C7H5Cl2O2Re (P21/m)
functional: r²SCAN+rVV10
shear modulus: 5.9 GPa
Young's modulus: 15.3 GPa
Poisson ratio: 0.29
density: 2.95 g/cm³
hydrostatic bulk modulus: 12.4 GPa
universal anisotropy index: 3.1

sulvanite-type Cu3TaTe4(110) covered by orthorhombic Sr3P4(100)
functional: r²SCAN+rVV10
shortest distance across: 2.25 Å

beta-sulfate of potash
functional: PBE0
remark: without LO-TO splitting
highest zone-center phonon: 1194 cm-1
measured: highest zone-centre phonon = 1146 cm⁻¹ (powder, Raman)

Be2Pb2AsP3 (C2)
functional: derived from HSE06 and from an estimate of the branch point (r²SCAN)
shifted height of the branch point above the conduction-band bottom: -0.481 eV

monoclinic Ba2CsBr5 (P2_1/c)
functional: hybrid DFT (HSE06)
computed least direct gap: 5.63 eV
computed band gap with spin-orbit coupling: 5.48 eV
computed least direct gap with spin-orbit coupling: 5.48 eV

Ba2Ti3Se8 (C2/m)
functional: r²SCAN+rVV10
remark: has imaginary modes; without LO-TO splitting
highest zone-center phonon: 292 cm-1

orthorhombic In4Ni2LaCa (Amm2)
functional: DFT (r2SCAN)
states at the Fermi level: 0.52 per eV per atom

Na2Se2 (P63/mmc)
functional: r²SCAN+rVV10
shear modulus: 14.1 GPa
Young's modulus: 35.9 GPa
Poisson ratio: 0.27
density: 3.43 g/cm³
hydrostatic bulk modulus: 26.4 GPa
universal anisotropy index: 0.30
measured: density = 3.35 g/cm³ (Li2O2 type)